[LDA] Zr2CS MAX phase: theoretical Eg = 0.00 eV [experiment: band gap = 0 eV (211 MAX phase, hexagonal, metallic, no gap)]
[HSE06] YPt2Ga3 in P6/mmm: theoretical Eg = 0.00 eV
[HSE06] Zn2AsBr in I-42d, #122, in the Zn2PBr lattice: theoretical Eg = 2.31 eV
[HSE06] Y2BiO2 (yttrium bismuth oxide) in I4/mmm, #139, pressurized to 7.5 GPa: theoretical Eg = 0.00 eV [experiment: Y2BiO2 (I4/mmm) at ambient pressure: band gap = 0 eV (a metal, no gap)]
[PBEsol] CsPd14AgBS2 in P1, #1: theoretical Eg = 0.00 eV
[HSE06] Be2Ge2AsP3 in C2, #5: theoretical Eg = 1.46 eV
[HSE06] CuIn0.25Al0.75Te2 in I-42d, random alloy: theoretical Eg = 1.85 eV
[vdW-DF3-opt1] HgMg2S2Te in P3m1, #156, -0.5% strain applied along the [0001] axis: theoretical Eg = 0.00 eV